We ran DFT-HSE06 on LiNbO3 (space group R3m) and found that its computed minimum direct energy gap is 5.24 eV and its computed SOC-corrected band gap is 4.19 eV. Measurements on LiNbO3 (R3c) find a smallest direct gap of 3.9 eV (single crystal, 298 K, direct transition). Measurements on LiNbO3 (trigonal, R3c) find a band gap of 4.0 eV.
We ran DFT-HSE06 on orthorhombic Li2CuRuF8 (space group Cmmm, no. 65) and found that its computed minimum direct energy gap is 2.79 eV.
When cubic Tl2AgGaF6 (space group Fm-3m, no. 225) is calculated with DFT-HSE06, the computed minimum direct energy gap is 4.57 eV, the computed SOC-corrected band gap is 4.35 eV and the computed lowest direct energy gap with spin–orbit effects is 4.35 eV.
When orthorhombic ClF3 (chlorine trifluoride) (space group Cmc21, no. 36) is calculated with DFT-HSE06, the computed minimum direct energy gap is 4.86 eV.
We ran DFT-HSE06 on triclinic Ba3AlN3 (space group P-1, no. 2) and found that its computed minimum direct energy gap is 2.27 eV, its computed SOC-corrected band gap is 2.26 eV, its volumetric mass density is 5.64 g cm⁻³ and its decomposition energy (negative if stable) is 93 meV atom⁻¹.
When tetragonal Zn2TeSe (space group P-4m2, no. 115) is calculated with DFT-HSE06, the computed minimum direct energy gap is 1.94 eV and the computed SOC-corrected band gap is 1.69 eV. As measured, ZnSe0.5Te0.5 (alloy, F-43m) has a band gap of 2.3 eV.
We ran DFT-HSE06 on C16H15NO2S (space group P-1) and found that its computed minimum direct energy gap is 3.65 eV and its computed SOC-corrected band gap is 3.59 eV.
We ran DFT-HSE06 on PbZnO2 (space group Pmn21) and found that its computed minimum direct energy gap is 3.54 eV, its computed SOC-corrected band gap is 3.32 eV and its computed lowest direct energy gap with spin–orbit effects is 3.37 eV.
We ran DFT-r2SCAN on orthorhombic BaMgCdF6 (space group Imma, no. 74) and found that its computed minimum direct energy gap is 5.23 eV.
When monoclinic Zn(BF4)2 (zinc fluoroborate) (space group C2/m, no. 12) is calculated with DFT-HSE06, the computed minimum direct energy gap is 9.02 eV and the computed SOC-corrected band gap is 9.02 eV.
When tetragonal K2TeBr6 (potassium hexabromotellurate(IV)) (space group P4/mnc, no. 128) is calculated with r2SCAN+rVV10, the computed minimum direct energy gap is 2.54 eV and the computed SOC-corrected band gap is 2.12 eV. In the lab, K2TeBr6 (P21/c) shows an optical gap of 2.17 eV (optical).
When SrSn2F6 (space group C2/c) is calculated with DFT-r2SCAN, the computed minimum direct energy gap is 4.09 eV and the computed SOC-corrected band gap is 4.02 eV.
We ran DFT-HSE06 on monoclinic CuCdAlS3 (space group Cm, no. 8) and found that its computed minimum direct energy gap is 1.93 eV and its computed SOC-corrected band gap is 1.93 eV.
We ran DFT-HSE06 on monoclinic KTlBeF6 (space group P21/m, no. 11) and found that its computed minimum direct energy gap is 5.44 eV, its computed SOC-corrected band gap is 5.35 eV and its computed lowest direct energy gap with spin–orbit effects is 5.44 eV.
We ran DFT-r2SCAN on rhombohedral NaCaY(SO4)3 (space group R3c, no. 161) and found that its computed minimum direct energy gap is 6.15 eV.
When orthorhombic Pb3SnTe4 (space group Pmn21, no. 31) is calculated with DFT-HSE06, the computed minimum direct energy gap is 1.19 eV, the computed SOC-corrected band gap is 0.71 eV and the computed lowest direct energy gap with spin–orbit effects is 0.78 eV.